We ran r²SCAN on Pr$_3$Si$_2$S$_8$I (C2/c, no. 15) and found that its bulk modulus K is 52 GPa. We ran r²SCAN on Sc3Pd4Cd (R-3m) and found that its electronic DOS at the Fermi energy is 0.61 per eV per atom. We ran HSE06 on BaInGe$_2$S$_6$ (C2/c, no. 15) and found that its computed band gap is 0.00 eV. When holes in CuGaSeS (Cc) is calculated with r2SCAN+SOC (remark: The undoped crystal's own electrons and holes change the coefficient by 10 μV/K or more up to 10¹⁸ per cm³ at 900 K, and the second set's often at heavier doping and lower temperature too. Those values hang on the gap, and on giving electrons and holes the same relaxation time. r2SCAN usually makes a gap too narrow. HSE06 gives these bands a gap of 1.72 eV), the thermopower at room temperature for a doping level of 1e+18 cm⁻³ is 475 uV/K, the thermopower at room temperature for a doping level of 1e+19 cm⁻³ is 284 uV/K, the thermopower at room temperature for a doping level of 1e+20 cm⁻³ is 136 uV/K and the thermopower at room temperature for a doping level of 1e+21 cm⁻³ is 72 uV/K. We ran r²SCAN on La$_2$Ag$_{15}$In$_2$ (R-3m, no. 166) and found that its L* (CIELAB colour) is 85, its colour parameter a* is 1, its CIELAB b* (+ yellow, − blue) is 10 and its C* value in CIELAB color space is 10. When Sr vacancy in Sr2ZnMoO6 (I4/m) (in the growth that favours it most) is calculated with r2SCAN with HSE06 band edges (remark: further charges may be stable), the defect formation energy ΔH$_D$,q (q = +3, E$_F$ = E$_V$) is 1.33 eV, the defect formation energy ΔH$_D$,q (q = +2, E$_F$ = E$_V$) is 2.21 eV, the defect formation energy ΔH$_D$,q (q = +1, E$_F$ = E$_V$) is 3.37 eV, the defect formation energy ΔH$_D$,q (q = 0, E$_F$ = E$_V$) is 4.37 eV and the defect formation energy ΔH$_D$,q (q = -2, E$_F$ = E$_V$) is 6.32 eV. When In2SnS (I-42d) is calculated with r2SCAN+rVV10, the shear modulus of elasticity is 17.4 GPa, the modulus of elasticity in tension is 46.4 GPa, the Poisson coefficient is 0.33, the mass density is 5.17 g/cm3, the bulk modulus is 45.9 GPa and the universal anisotropy index (5G_V/G$_R$ + K$_V$/K$_R$ − 6) is 1.3. When Mn3Ta2O8 (I41/a) is calculated with r²SCAN, the mass density is 7.04 g/cm3, the signed distance to the hull of all other phases (positive above) is 22 meV atom⁻¹ and the cohesive energy is 6.30 eV per atom. When scheelite-type LuVO$_4$ (I4$_1$/a, no. 88) (+2.4% uniaxial strain along [100]) is calculated with rSCAN, the computed band gap is 2.77 eV. Experimentally, unstrained LuVO4 (I41/amd) has a band gap of 3.76 eV (optical absorption). We ran r²SCAN on Cu$_2$SF (Imma, no. 74) and found that its optical absorption per unit volume of a small spherical particle in water between 400 and 700 nm is 27 μm²/μm³ and its optical absorption per unit volume of a small spherical particle in water between 700 and 1350 nm is 21 μm²/μm³. We ran r²SCAN on ScZn$_4$Ga$_2$ (Cmmm, no. 65) and found that its Sc 3d PDOS at E$_F$ (states/eV/Sc atom) is 0.76, its Zn 3d PDOS at E$_F$ (states/eV/Zn atom) is 0.010, its Ga 4s PDOS at E$_F$ (states/eV/Ga atom) is 0.061 and its Ga 4p PDOS at E$_F$ (states/eV/Ga atom) is 0.27. When Cu$_2$Zn$_8$Ga (C2/m, no. 12) is calculated with r²SCAN, the optical absorption per unit volume of a small spherical particle in water between 400 and 700 nm is 6.3 μm²/μm³ and the optical absorption per unit volume of a small spherical particle in water between 700 and 1350 nm is 2.5 μm²/μm³. We ran r²SCAN on SmZrPt$_6$ (Fm-3m, no. 225) and found that its ΔH$_f$ is -1.05 eV per atom. We ran r2SCAN+U on pyrophanite (MnTiO3) (R-3) and found that its root-mean-square displacement of Mn along one axis at 298 K is 0.077 Å, its root-mean-square displacement of Ti along one axis at 298 K is 0.065 Å and its root-mean-square displacement of O along one axis at 298 K is 0.076 Å. When SrCaNi(PO4)2 (P-1) is calculated with r2SCAN+U, the VB1–VB2 splitting in the spin channel of the VBM is 0.03 eV. We ran r²SCAN on Mg$_2$Co$_2$Ge (P4/mbm, no. 127) and found that its size of the Co NMR quadrupolar coupling C$_Q$ is 60.4 MHz, its highest zero-field quadrupole resonance frequency of the Co nuclei is 12.3 MHz, its principal EFG component V$_{zz}$ at the Ge site is 13.9 ×10²¹ V/m², its asymmetry parameter of the electric field gradient at Ge is 0.00, its size of the Ge NMR quadrupolar coupling C$_Q$ is 65.7 MHz and its highest zero-field quadrupole resonance frequency of the Ge nuclei is 11.0 MHz. When BaSiTeO6 (P312) is calculated with r²SCAN, the average second-order on-site IFC of Ba atoms is 95 N/m, the average second-order on-site IFC of Si atoms is 445 N/m, the average second-order on-site IFC of Te atoms is 805 N/m and the average second-order on-site IFC of O atoms is 271 N/m. When Sc$_2$ZnN (P4/nmm, no. 129) is calculated with r²SCAN, the shear modulus of elasticity is 73 GPa and the modulus of elasticity in tension is 181 GPa. When Mg vacancy in MgCdSe2 (P-4m2) (in the growth that favours it most) is calculated with r2SCAN+rVV10 with HSE06 band edges, the defect formation energy ΔH$_D$,q (q = +4, E$_F$ = E$_V$) is 2.11 eV, the defect formation energy ΔH$_D$,q (q = +3, E$_F$ = E$_V$) is 1.49 eV, the defect formation energy ΔH$_D$,q (q = +2, E$_F$ = E$_V$) is 1.31 eV, the defect formation energy ΔH$_D$,q (q = 0, E$_F$ = E$_V$) is 2.64 eV, the defect formation energy ΔH$_D$,q (q = -1, E$_F$ = E$_V$) is 3.04 eV and the defect formation energy ΔH$_D$,q (q = -2, E$_F$ = E$_V$) is 4.58 eV. We ran r2SCAN+rVV10 on a film of tetragonal Pt$_3$Ge(101) on orthorhombic Sr$_2$Sn(100) and found that its d$_{min}$ (film–substrate) is 2.87 Å and its potential step due to the interface dipole is 3.00 eV. When 1T-PdS$_2$ is calculated with r2SCAN+rVV10, the mass density is 5.390 g/cm3, the average nearest-neighbour interatomic distance is 2.395 Å, the lattice parameter along the a axis is 3.558 Å, the lattice parameter c is 4.792 Å and the mean bond length between the S site and its 3 nearest neighbours is 2.395 Å. When PdS2 (Pbca) is measured, the density is 4.91 g/cm³. When C$_6$H$_4$F$_2$ (P2$_1$/c, no. 14) is calculated with r2SCAN+rVV10, the energy above the convex hull is 253 meV atom⁻¹, the cohesive energy is 5.14 eV per atom and the mass density is 1.60 g/cm3. When Ag$_2$Zn$_9$Ga (P4/mmm, no. 123) is calculated with r²SCAN, the Drude plasma energy ħΩ_p is 8.51 eV, the v$_F$,rms is 11.8 ×10⁵ m/s, the figure of merit ρ$_{0λ}$ is 8.51 ×10⁻¹⁶ Ω m², the minimum plasma frequency is 7.26 eV, the Drude plasma energy (maximum over directions) is 9.07 eV and the ρ × λ (best axis) is 7.64 ×10⁻¹⁶ Ω m². When hole carriers in Cs$_3$Bi$_2$Br$_9$ (P-3m1, no. 164) is calculated with r2SCAN+SOC, the thermopower at 600 K for a doping level of 1e+18 cm⁻³ is 658 uV/K, the thermopower at 600 K for a doping level of 1e+19 cm⁻³ is 460 uV/K, the thermopower at 600 K for a doping level of 1e+20 cm⁻³ is 261 uV/K and the thermopower at 600 K for a doping level of 1e+21 cm⁻³ is 61 uV/K.